First-principles data

tetragonal MgF₂(100)/trigonal GeO₂(10-11); r²SCAN+rVV10 with HSE06 band edges; valence-band edge of MgF₂ above that of GeO₂ -1.55 eV; conduction-band edge of MgF₂ above that of GeO₂ 2.65 eV
Rh₄La₃Ge₄ in Immm, orthorhombic, under biaxial strain of -3% in the (001) plane; r2SCAN; unit-cell parameter a 4.067 Å; b-axis length 4.118 Å; cell parameter along the c axis 26.14 Å; density 8.489 g/cm^3; avg. NN distance rNN 2.639 Å; smallest first-neighbour distance of germanium 2.436 Å; vs lab value: Rh4La3Ge4 (Immm): a = 4.175, b = 4.241, c = 25.234 Å (X-ray diffraction, on the paper's own axes); unstrained Rh4La3Ge4 (U3Ni4Si4 type, Immm): density 8.32 g/cm³
AsSe₂ in C2, monoclinic, electrons; r²SCAN + SOC (remark: The undoped crystal's own electrons and holes change the coefficient by 10 μV/K or more up to 10¹⁸ per cm³ at 900 K, and the second set's often at heavier doping and lower temperature too. Those values hang on the gap, and on giving electrons and holes the same relaxation time. r2SCAN usually makes a gap too narrow. HSE06 gives these bands a gap of 1.72 eV); max. power factor/τ (T = 300 K) 11 ×10¹⁰ W/(m K² s); max. power factor/τ (T = 600 K) 29 ×10¹⁰ W/(m K² s); max. power factor/τ (T = 900 K) 41 ×10¹⁰ W/(m K² s)
VBa₂F₆ in P2₁/c, monoclinic; r²SCAN+U; net spin moment 0.3 μ_B/atom
ZnAgPO₄ in P2₁/c, monoclinic; r2SCAN; theoretical minimum vertical gap between the valence and conduction bands 2.33 eV
Cmcm ZrSi2(001) on P3121 GeO2(10-10); r²SCAN+rVV10; closest atomic contact across the interface 1.68 Å; interface dipole -0.32 eV
ordered W₀.₂₅Mo₀.₇₅Fe₂ in P3m1, trigonal; r2SCAN; average partial charge on tungsten by Bader partitioning 0.18 e; average partial charge on molybdenum by Bader partitioning 0.33 e; average partial charge on iron by Bader partitioning -0.15 e
Ag5Sn in R32, +1.2% biaxial strain in the (10-10) plane; r2SCAN; density of states within about 0.2 eV of the Fermi energy 0.266 states/eV per atom; elastic strain energy 1.849 meV per atom; average in-plane stress (tensile positive) 1.419 GPa
ZrRb₂Cl₆ in R-3, rhombohedral, under biaxial strain of +3.6% in the (11-20) plane; PET-MAD-S 1.6+D3(BJ) (machine-learned potential); lowest zone-center optical phonon frequency (negative if imaginary) 14.58 cm⁻¹
SnZn₃Pd₄La₂ in P-4m2, tetragonal; r2SCAN; n(La 5d) per atom summed over filled states 2.1; occupied La 5d band center relative to the Fermi level -2.39 eV; n(La 4f) per atom summed over filled states 0.2; occupied La 4f band center relative to the Fermi level -1.83 eV; n(Pd 4d) per atom summed over filled states 9.4; occupied Pd 4d band center relative to the Fermi level -3.21 eV
ZnMoO₄·H₂O in C2/c, monoclinic; r2SCAN; hole effective mass along [101] 1.9 m_0; m*h,b 3.6 m_0; hole effective mass at 9° from [10−1] 7.9 m_0
ordered Mg₀.₄Hg₀.₂Zn₀.₄Se in I-4m2, tetragonal, under an applied pressure of 1.5 GPa; PET-MAD-S 1.6+D3(BJ) (machine-learned potential); V/N 24 Å3/atom
C₅H₉N₃ in P2₁/c, monoclinic; r²SCAN+rVV10; formation enthalpy -0.1 eV per atom
K₂Rb₂P₃ in Cmcm, orthorhombic; r²SCAN+rVV10; c-axis hole effective mass 1.1 m_0; hole effective mass along [100] 3.5 m_0; m*h,b 6.8 m_0
Rb₂TeCl₄Br₂ in I4/mmm, tetragonal; optB88-vdW; electron band mass 0.47 m_0
Ga₅Mn₂ in P4/mbm, tetragonal, T = 600 K; r2SCAN; ω at 50% κph accumulation 98 cm⁻¹; ω at 90% κph accumulation 172 cm⁻¹
RhSc₂Si in Amm2, orthorhombic; r2SCAN; n(Sc 3d) per atom summed over filled states 1.8; occupied Sc 3d band center relative to the Fermi level -1.91 eV; n(Rh 4d) per atom summed over filled states 8.4; occupied Rh 4d band center relative to the Fermi level -2.59 eV; n(Si 3p) per atom summed over filled states 3.2; occupied Si 3p band center relative to the Fermi level -2.77 eV
Pt; HSE06; theoretical band gap 0.0 eV; vs lab value: band gap 0 eV (a metal, no gap)
ordered LaAu₂Ga₁.₅Al₀.₅ in P-4m2, tetragonal; r2SCAN; hyperbolic bandwidth 0.00 eV; interband ε2 averaged over 800–2500 nm 30
Co₃FeNb₂ in P6₃/mmc, hexagonal; r2SCAN; principal EFG component Vzz at the Co site 3.45 ×10²¹ V/m²; EFG asymmetry (Co) 0.51; Co quadrupolar coupling constant CQ (absolute value) 35.0 MHz; highest ν_NQR(Co) 7.31 MHz
bixbyite In₂O₃, Va_O–Ti_In center; r2SCAN; pair binding energy for Ti_In (q = +1) + Va_O (q = +2) ⇌ (Ti_In-Va_O) (q = +3) (energy released on pairing) -0.36 eV
Ti2FeNi in P4/mmm; r2SCAN; interband ε2 averaged over 800–2500 nm 21
CsPO₂S(001) in P-1, triclinic, top layer S, then Cs, from the bulk band edges; HSE06; surface ionization potential 6.3 eV
CuSrTeO₅ in C2/c, monoclinic; r2SCAN; energy above the convex hull 55 meV per atom; energy of cohesion 4.38 eV per atom; density 5.70 g/cm^3; E_form (SOC) -1.600 eV per atom
Y₆Ge₁₇ in P-62m, hexagonal; r2SCAN; shear modulus of elasticity 39 GPa; modulus of elasticity 98 GPa
CuGeF₄ in C2/c, monoclinic, under an applied pressure of 3 GPa; r²SCAN+rVV10; maximum local spin moment 0.760 μ_B
Mg5FeCl12 in C2/m; r²SCAN+U+rVV10; me*[010] 4.9 m_0; me* along a 16 m_0
Co₇Sc₄Ge₆ in Im-3m, cubic; r2SCAN; average Bader volume per Sc atom 10.1 Å³; average Bader volume per Co atom 13.5 Å³; average Bader volume per Ge atom 17.2 Å³
Ti2CoPt in P4/mmm; r2SCAN; maximum ρλ over the transport axes 33.8 ×10⁻¹⁶ Ω m²; current spin polarization 3 %
AgGe₃Te₄ in Pm, monoclinic; r²SCAN+rVV10; net spin moment 0.0 μ_B/atom
Bi₂Ge₂S₅ in P-3m1, trigonal; r2SCAN; r²SCAN bandgap excluding SOC 0.74 eV
Sn₅BaTe₆ in C2/m, monoclinic; r²SCAN+rVV10; K0 41 GPa